Computed values

With derived from diffusion Monte Carlo on cohesion (with LDA's fixed nodes) and from the RPA on formation and cohesion (on r²SCAN's orbitals), we obtain for Ba2CaSeO6 (Fm-3m, No. 225) a RPA underbinding in the cohesive energy of 0.20 eV atom⁻¹.

Calculations on a neutral V vacancy in HfZrV4 (F-43m) (24-atom cell) with r2SCAN yield a DOS within ~0.4 eV of E_F of 1.710 states/eV per atom.

Calculations on a neutral Rh vacancy (site 3 of 3) in Y4Rh3Pt (P4/mmm) (32-atom cell, from the pure elements) with PBEsol yield an energy of formation of 1.44 eV.

With r2SCAN, we obtain for a (10-10)-oriented surface of Ti5CuSb3 (P6_3/mcm, No. 193) (outermost layer Sb, subsurface Ti) a surface formation energy of 1.24 J/m2.

Calculations on a random mixed crystal of Ba0.5Sr1.5ZnWO6 (Fm-3m, No. 225) with HSE06 (remark: The cell didn't keep the structure that is given, since the atoms of one kind of site moved 0.25 Å together, so its values are those of a distorted form) yield a theoretical band gap E_g of 4.60 eV.

With r²SCAN+rVV10, we obtain for MgHgCd2S4 (Pmn21) a bulk modulus K of 62 GPa.

With HSE06 + spin-orbit coupling, we obtain for hole carriers in Na4TeO5 (P-1, No. 2) (remark: The holes are so heavy that they may hop rather than move in bands, which the calculation assumes) a thermopower at 600 K for a doping level of 1e+18 cm⁻³ of 858 μV K⁻¹, a thermopower at 600 K for a doping level of 1e+19 cm⁻³ of 660 μV K⁻¹, a thermopower at 600 K for a doping level of 1e+20 cm⁻³ of 462 μV K⁻¹ and a thermopower at 600 K for a doping level of 1e+21 cm⁻³ of 263 μV K⁻¹.

With r²SCAN with HSE06's shift, we obtain for amorphous Si7Ge5Te61Se27 (remark: a learned potential made the glass; this method failed a lab check: Tauc gap, between like materials) a theoretical E_Tauc of 0.735 eV.

Calculations on a random mixed crystal of Pb0.489Mg0.511Se (Fm-3m, No. 225) with HSE06 yield a theoretical band gap with SOC of 1.44 eV.

With r2SCAN, we obtain for Sc2Pd3Al9 (C2/c, No. 15) a formation energy per atom of -0.68 eV atom⁻¹.

Measurements on YBiO3 (defective fluorite-type cubic, Fm-3m) find a smallest direct gap of 3.6 eV (film, spectroscopic ellipsometry and optical transmission). With HSE06, we obtain for YBiO3 (R-3) a theoretical minimum direct band gap of 3.88 eV, a theoretical band gap with SOC of 3.64 eV and a theoretical min. direct gap (incl. SOC) of 3.65 eV.

With r2SCAN, we obtain for CsMoO2(PO4) (Fddd, No. 70) an electron effective mass of 7.20 m0.